- Li3As (P63/mmc, 8 atoms per cell, diffraction): cell volume V (experimental) 130.2 Å³, or 16.27 Å³ per atom
- VC (NaCl type, Fm-3m, Z = 4): cell volume V (experimental) 73.03 Å³, or 9.13 Å³ per atom
- RbAlH8N4 (P4/n, Z = 2, diffraction): cell volume V (experimental) 295.4 Å³, or 10.55 Å³ per atom
- Nb3Au (Pm-3n, Z = 2, experimental value quoted from earlier compilations): cell volume V (experimental) 140.6 Å³, or 17.58 Å³ per atom
- Er4RhIn (F-43m, 96 atoms per cell, X-ray diffraction): cell volume V (experimental) 2420 Å³, or 25.20 Å³ per atom
- Rb2PdI6 (Pnma, 36 atoms per cell, diffraction): cell volume V (experimental) 1429 Å³, or 39.71 Å³ per atom
- BaO2 (C11, I4/mmm, Z = 2): cell volume V (experimental) 99.1 Å³, or 16.52 Å³ per atom
- Ni3Ti (η, hexagonal, P63/mmc, 16 atoms per cell): cell volume V (experimental) 187.7 Å³, or 11.73 Å³ per atom
- PrCd2 (P-3m1, 3 atoms per cell, diffraction): cell volume V (experimental) 75.87 Å³, or 25.29 Å³ per atom
- TiNi (B2, Pm-3m, Z = 1, approximate value, 50 at.% Ni): cell volume V (experimental) 27.27 Å³, or 13.64 Å³ per atom
- Be3N2 (α, Mn2O3 type, Ia-3, 80 atoms per cell): cell volume V (experimental) 539.4 Å³, or 6.74 Å³ per atom
- C5H2NCl3 (P21/c, Z = 4, 298 K, diffraction): cell volume V (experimental) 681.5 Å³, or 15.49 Å³ per atom
- CaAg2 (Imma, Z = 4, diffraction): cell volume V (experimental) 276.6 Å³, or 23.05 Å³ per atom
- NiAl (CsCl type, Pm-3m, 2 atoms per cell): cell volume V (experimental) 23.39 Å³, or 11.70 Å³ per atom
- Hg3S2F2 (I213, Z = 4, diffraction): cell volume V (experimental) 539.4 Å³, or 19.26 Å³ per atom
- Ca(AuO2)2 (I41/a, Z = 4, single crystal, single-crystal structure refinement): cell volume V (experimental) 360 Å³, or 12.86 Å³ per atom
- NdH2ClO2 (P21/m, 12 atoms per cell, 141 K, diffraction): cell volume V (experimental) 150.1 Å³, or 12.51 Å³ per atom
- TlCdF3 (cubic perovskite, Pm-3m, Z = 1): cell volume V (experimental) 84.89 Å³, or 16.98 Å³ per atom
- LiAlO2 (α, NaHF2 type, R-3m, hexagonal axes, 12 atoms per cell): cell volume V (experimental) 96.58 Å³, or 8.05 Å³ per atom
- Fe2SiO4 (Pnma, Z = 4, 77 K, diffraction): cell volume V (experimental) 305.6 Å³, or 10.91 Å³ per atom
- Hg3AsO4 (P21/c, 32 atoms per cell, diffraction): cell volume V (experimental) 543.6 Å³, or 16.99 Å³ per atom
- Ti2Li(PO4)3 (rhombohedral, R-3c, hexagonal axes, Z = 6): cell volume V (experimental) 1316 Å³, or 12.18 Å³ per atom
- Zr9Pt11 (I4/m, Z = 2, diffraction): cell volume V (experimental) 730.3 Å³, or 18.26 Å³ per atom
- Mo3Os (A15, Pm-3n, Z = 2): cell volume V (experimental) 122.8 Å³, or 15.35 Å³ per atom